At the HSE06+SOC level, electrons in Hg2CdSe2S (Cmc21) shows a S at carrier concentration 1e+18 cm⁻³ and T = 300 K of -151 uV/K and a S at carrier concentration 1e+19 cm⁻³ and T = 300 K of -48 uV/K. At the r²SCAN level, HfNb2Si2 (P4/mbm) shows an electric field gradient Vzz at Hf of -8.10 ×10²¹ V/m², an asymmetry parameter of the electric field gradient at Hf of 0.00, a magnitude of the Hf quadrupole coupling constant of 660 MHz, a highest Hf NQR frequency of 141 MHz, an electric field gradient Vzz at Nb of 1.86 ×10²¹ V/m² and an asymmetry parameter of the electric field gradient at Nb of 0.86. At the r²SCAN+D3 level, amorphous Ge7Si6As39S48 (remark: a learned potential made the glass) shows an energy of formation of -0.165 eV per atom. According to HSE, NaGeNO (Pmmn) has a calculated bandgap of 2.77 eV. According to r²SCAN with HSE06 band edges, fluorine at the selenium position (FSe) in RhPSe (P213) (under the most favorable growth conditions for the defect) has a ΔEf(q = +1) with the Fermi energy at the VBM of 1.08 eV and a ΔEf(q = 0) with the Fermi energy at the VBM of 2.58 eV. At the r²SCAN+rVV10 level, CsKFe2S4 (C2) shows an electron effective mass along a direction 2° from [001] of 2.1 mₑ, a mn* at 2° to the bc-plane normal of 9.2 mₑ and an electron effective mass along the b axis of 22 mₑ. At the r²SCAN level, a sheet of PbFBr shows an electron affinity (EA) of 3.96 eV. According to r²SCAN, the (10-14) face of LiBe4P3 (R-3m) has a surface energy γ of 0.55 J m-2. At the r²SCAN level, Li2CN2 (I4/mmm) shows a B/G of 3.40, a longitudinal sound velocity vL of 6.92 km s⁻¹, a transverse speed of sound of 3.18 km s⁻¹, a vm of 3.58 km s⁻¹, a Debye temp. of 471 K and a minimum phonon thermal conductivity of 1.4 W/(m K). At the r²SCAN+rVV10 level, amorphous Ge38.1Sb9.52Te52.38 (remark: a learned potential made the glass) shows a harmonic specific heat at 100 K of 0.189 kJ/(kg K), a harmonic specific heat at 150 K of 0.211 kJ/(kg K), a harmonic specific heat at 200 K of 0.221 kJ/(kg K), a harmonic specific heat at 250 K of 0.226 kJ/(kg K), a harmonic specific heat at 300 K of 0.228 kJ/(kg K) and a harmonic specific heat at 400 K of 0.231 kJ/(kg K). According to PET-OMAD-S (machine-learned potential), beta-TeO3 (at 6 GPa) (remark: without LO-TO splitting) has a highest phonon wavenumber at q = 0 (without LO–TO splitting) of 762 cm⁻¹. At the r²SCAN+U level, Cs2NaMnF6 (I4/mmm) shows a mean Cs on-site force constant of 54 N/m, a mean Na on-site force constant of 38 N/m, a mean Mn on-site force constant of 385 N/m and a mean F on-site force constant of 85 N/m. According to r²SCAN+rVV10, Ba2ZnBi2 (Ibam) has a number of 5p electrons per barium atom in filled states of 6.0, an occupied Ba 5p band center relative to the valence band maximum of -13.89 eV, a number of 3d electrons per zinc atom in filled states of 10, an occupied Zn 3d band center relative to the valence band maximum of -7.42 eV, a number of 6s electrons per bismuth atom in filled states of 1.8 and an occupied Bi 6s band center relative to the valence band maximum of -10.36 eV. According to r²SCAN, K2PdS2 (Immm) has an atomic volume of 24.1 Å³/atom. At the r²SCAN level, the (100) face of Ba2PtPd (P21/m) (17.1-Å-thick slab) shows a surface energy γ of 0.65 J m-2. At the r²SCAN level, the PtCoO2/ZnSe(001) interface shows an interface energy per unit area of -1.45 J m-2. At the r²SCAN+rVV10 level, C16H9F4IN4O (P-1) shows a number of 2p electrons per carbon atom in filled states of 2.6, an occupied C 2p band center relative to the valence band maximum of -5.61 eV, a number of 1s electrons per hydrogen atom in filled states of 0.7, an occupied H 1s band center relative to the valence band maximum of -6.50 eV, a number of 2p electrons per oxygen atom in filled states of 4.6 and an occupied O 2p band center relative to the valence band maximum of -4.84 eV. At the r²SCAN level, LiMg3Ge8 (R-3m) shows an atomic volume of 20.4 Å³/atom. According to r²SCAN+rVV10, 1L-TiS3 on a VS2 electrode has an unrelaxed separation energy per unit area of 0.309 J m-2, a vertical separation dz at the interface of 3.29 Å, a contact work function of 5.67 eV and a change in E_vac after adding the 2D layer of -0.139 eV. According to r²SCAN with HSE06 band edges, nitrogen at the oxygen position (NO) in β-Zn2P2O7 (Wyckoff 2c, x = 0, y = 0, z = 0.5, in the chemical potential limit that most favors the defect) has a ΔEf(q = +1) with the Fermi energy at the VBM of 2.04 eV, a ΔEf(q = 0) with the Fermi energy at the VBM of 2.21 eV and a ΔEf(q = -1) with the Fermi energy at the VBM of 4.04 eV. At the r²SCAN+rVV10 level, C17H11BrN2 (P-1) shows an energy above the convex hull of 252 meV per atom, a cohesive energy per atom of 5.37 eV per atom and a calculated density of 1.71 g/cm^3. At the r²SCAN with HSE06 band edges level, carbon at the oxygen position (CO) in zircon-type ScPO4 (I41/amd) (remark: further charges may be stable) shows a zero-phonon line energy E_ZPL for capture of a hole by the defect with charge -1 of 3.66 eV, a dFC (hole capture, initial charge state -1) of 1.01 eV, an average phonon energy ⟨ħω⟩ for hole trapping at a defect of charge -1 of 84 meV, a lower bound on the electron–phonon coupling strength (Huang–Rhys S) for hole capture at defect charge -1 of 12.1, a ΔEb (classical, nonradiative hole capture, q = -1) of 1.74 eV and an emission peak energy for radiative hole capture in charge state -1 of 2.65 eV. According to r²SCAN+rVV10, the interface between Li(110) and HfN(001) has a work of separation (WoS) of 1.76 J m-2, an interfacial work of adhesion (bounded above by 2γ of the metal) of 1.10 J m-2, a contact angle θ of 0 deg and a film–substrate separation of 2.18 Å. According to RPA, DyVO4 (I41/amd) (structure from r2SCAN relaxation) has a bulk modulus B0 of 144 GPa. In experiments on it, the bulk modulus is 140 GPa (from the elastic constants). According to r²SCAN, NbVNi2 (P4/mmm) (remark: With all its spins parallel, the crystal lies 17 meV per spin above this order in r2SCAN, which is far less than in the model. So its spins don't follow the model, and none of these values can be relied on) has a θCW of -161 K. At the HSE level, the (11-20) face of TaW3N4 (P-6m2) (7.2-Å-thick slab) shows a density of states within about 0.2 eV of the Fermi energy of 0.291 states/eV per atom. At the r²SCAN level, half-Heusler TaCoSn (remark: signs depend on the cell's orientation) shows an ionic part of the EO coefficient r41 of -0.91 pm/V. At the r²SCAN+rVV10 level, Ca2AgScTe4 (P2/m) shows an energy above the convex hull of 85 meV per atom, a cohesive energy per atom of 4.07 eV per atom, a calculated density of 5.32 g/cm^3 and a DFT+SOC formation energy of -1.335 eV per atom. According to r²SCAN, B1 ZnO has a largest eigenvalue of κ_lat (r2SCAN, phonon BTE, T = 300 K) of 10.15 W/(m K) and a r2SCAN-calculated κph/CLTE at T = 300 K of 0.73 MW/m. According to GGA-PBEsol, Sc7Zr11HgB34Bi (P3m1) has a calculated density of 6.01 g/cm^3, a formation energy with respect to competing phases of 21 meV per atom and an electronic DOS g(EF) of 0.22 per eV per atom. At the r²SCAN+rVV10 with HSE06 band edges level, lithium at the beryllium position (LiBe) in MgBeSn2As4 (I-4) (under the most favorable growth conditions for the defect) shows a formation energy with the Fermi level at midgap of 0.41 eV. According to r²SCAN, BiCuMo2O8 (P1) has a centre of the most intense infrared absorption band of 718 cm⁻¹, a maximum IR mode intensity of 4327 km/mol, an IR intensity summed over all modes of 16644 km/mol and an ωLO,max of 870 cm⁻¹.